First-principles data

Formula  Space group  System  Theory  Remark  Result  measured
WMoSeS3  P3m1  free carriers (electrons)  HSE06 + spin-orbit coupling  -  300 K Seebeck coefficient when doped to 1e+18 carriers per cubic centimeter -461 μV K⁻¹; 300 K Seebeck coefficient when doped to 1e+19 carriers per cubic centimeter -264 μV K⁻¹; 300 K Seebeck coefficient when doped to 1e+20 carriers per cubic centimeter -82 μV K⁻¹; 300 K Seebeck coefficient when doped to 1e+21 carriers per cubic centimeter -58 μV K⁻¹  -
CSi9  I-4  -  DFT-PBEsol  doubtful  orientationally averaged electronic relative permittivity εr,∞ 14.11; long-wavelength index of refraction (isotropic average) 3.757  -
tetragonal spinel nickel chromite  -  -  r2SCAN+U  the magnetic order is undecided  net magnetic moment μ 0.14 μB/atom  saturation moment per atom 0.04286 μB (distorted spinel, powder, magnetization)
HfThI8  I-4m2  -  DFT-PBEsol  -  c13 15.14 GPa; c33 38.75 GPa; c44 13.47 GPa; Poisson's ratio νH in the Hill approximation 0.266; isotropic aggregate VP 2.928 km/s; polycrystalline shear wave velocity 1.654 km/s  -
CaNi2Zn3  P6/mmm  -  DFT-r2SCAN  -  electric field gradient Vzz at Ni 1.75 ×10²¹ V/m²; Ni-site field-gradient asymmetry parameter 0.26; magnitude of the Ni quadrupole coupling constant 6.84 MHz; highest Ni NQR frequency 3.46 MHz  -
CuAu4Zn7  P-1  -  DFT-r2SCAN  -  resistivity–mean free path product along the worst axis 15.5 ×10⁻¹⁶ Ω m²  -
SmMg2H7  P41212  -  DFT-r2SCAN  -  electric field gradient Vzz at Mg 0.38 ×10²¹ V/m²; Mg-site field-gradient asymmetry parameter 0.95; magnitude of the Mg quadrupole coupling constant 1.81 MHz; highest Mg NQR frequency 0.482 MHz  -
In6TeO12  R-3  N on O's site, site 18f at 0.03 0.18 0.88, in the growth that favours it most  r2SCAN with HSE06 band edges  -  formation energy ΔEf with the Fermi level at the center of the bandgap 4.07 eV  -
LaMg4Ni2  P42/mnm  -  DFT-r2SCAN  -  real part of the dielectric constant at a wavelength of 633 nm -9.5; ε2 at 633 nm 16  -
FeRu3Ga2  P4/mmm  -  DFT-r2SCAN  -  mean Bader charge on iron atoms 0.58 e; mean Bader charge on ruthenium atoms -0.55 e; mean Bader charge on gallium atoms 0.53 e  -
Li2Cu3  P-1  -  DFT-PBEsol  -  net magnetic moment μ 0.00 μB/atom  -
rhombohedral TeO3(01-12) covered by cubic Cu3NbS4(110)  -  -  r2SCAN+rVV10  -  shortest interatomic distance across the interface 1.81 Å  -
C2N4O4Se3  C2/c  -  r2SCANh  -  calculated Eg^dir 1.843 eV  -
V2CrCo3  Cmmm  -  DFT-r2SCAN  -  electric field gradient Vzz at V -0.76 ×10²¹ V/m²; V-site field-gradient asymmetry parameter 0.30; magnitude of the V quadrupole coupling constant 0.958 MHz; highest V NQR frequency 0.203 MHz; electric field gradient Vzz at Cr -0.90 ×10²¹ V/m²; Cr-site field-gradient asymmetry parameter 0.33  -
ScHfAs  P4/nmm  on the lattice of ScHfSb  WC  -  density of states within about 0.2 eV of the Fermi energy 0.896 states/eV per atom  -
FeRh6Pt  P-6m2  -  DFT-r2SCAN  -  electric field gradient Vzz at Fe 0.25 ×10²¹ V/m²; Fe-site field-gradient asymmetry parameter 0.56  -
Ta3O7F  Cmmm  hole carriers  HSE06 + spin-orbit coupling  -  600 K Seebeck coefficient when doped to 1e+18 carriers per cubic centimeter 754 μV K⁻¹; 600 K Seebeck coefficient when doped to 1e+19 carriers per cubic centimeter 556 μV K⁻¹; 600 K Seebeck coefficient when doped to 1e+20 carriers per cubic centimeter 358 μV K⁻¹; 600 K Seebeck coefficient when doped to 1e+21 carriers per cubic centimeter 165 μV K⁻¹  -
GaSb/InGaSb (43.75% In), strained to In0.0625Ga0.9375Sb (001)  -  -  HSE06 + spin-orbit coupling  -  CBM of the second layer relative to the first layer -0.115 eV; VBM of the first layer relative to the second layer -0.108 eV; calculated energy gap of the first layer 0.538 eV; calculated energy gap of the second layer 0.314 eV  -
Hf3IrGa3  Cmcm  -  DFT-r2SCAN  -  unscreened free-carrier plasma energy ħω_p 3.55 eV; lowest bare plasma energy over all polarisations 2.97 eV; lowest volume plasmon energy Ep 17.36 eV; localised surface plasmon Q factor (−ε1/ε2) for 633 nm light 0.11; solar-weighted absorptance of an optically thick sample 43 %; luminous transmittance of a 10 nm thick film 28 %  -
Ir6Zn5Si  Immm  -  DFT-r2SCAN  -  electric field gradient Vzz at Si 0.76 ×10²¹ V/m²; Si-site field-gradient asymmetry parameter 0.85  -
ReP2O7  P-1  -  DFT-r2SCAN  -  hole mass mh at 5 degrees from [1−1−1] 3.3 m_e; hole effective mass at 29° from the normal to the bc plane 7.2 m_e  -
I-42m Cu2CdSnTe4(001) on Fm-3m LaP(100)  -  -  r2SCAN+rVV10 with HSE06 band edges  -  VBM of the film relative to the substrate -0.16 eV; CBM of the film relative to the substrate 0.28 eV  -
NiGaS2  R3m  -  DFT-r2SCAN  -  shortest Ni–S bond length 2.18 Å; shortest Ga–S bond length 2.24 Å  -
NiPdAs  P-62m  -  DFT-r2SCAN  -  reflectivity for light of wavelength 450 nm 50 %; reflectivity for light of wavelength 550 nm 51 %; reflectivity for light of wavelength 633 nm 53 %; reflectivity for light of wavelength 650 nm 53 %  -
TiRuAl2  F-43m  -  DFT-r2SCAN  -  harmonic mean of the directional hole effective masses 0.593 m_e  -
Pt5GaAl2  Pbam  -  DFT-r2SCAN  -  3p-projected electron count per Al site in the occupied bands 2.1; DOS-weighted average of E − EF over occupied Al 3p states -5.44 eV  -
Tl2VF6  Immm  -  r2SCAN+U shifted to the HSE06 gap  -  long-wavelength index of refraction 1.72; electronic dielectric constant 2.96; real part of the complex refractive index at 589 nm 1.75; long-wavelength birefringence 0.030; Δn(589 nm) 0.033; Abbe number 37  -
NbO(PO4)  P4/n  at 600 K  DFT-r2SCAN  -  phonon frequency below which 50% of the heat is carried 104 cm⁻¹; phonon frequency below which 90% of the heat is carried 791 cm⁻¹  -
Bi3SbO7  P-1  Sb on Bi's site, site 2i at 0.26 0.5 0.88  DD-RSH-CAM  further charges may be stable  (0/2+) transition level above the valence band 1.64 eV; (0/2+) transition level below the conduction band 2.54 eV  -
InGeS3  C2/m  -  HSE06 + spin-orbit coupling  -  undoped electrical conductivity over relaxation time at 900 K 0.0022 ×10¹⁸ per Ω m s  -
Ti4Zr4BiSb3  Amm2  -  PET-OMat-S (machine-learned potential)  -  ω_max(Γ) of the simulation cell 239.6 cm⁻¹  -
As2SeS2  P21/c  -  HSE06 + spin-orbit coupling  -  undoped electrical conductivity over relaxation time at 900 K 0.00011 ×10¹⁸ per Ω m s  -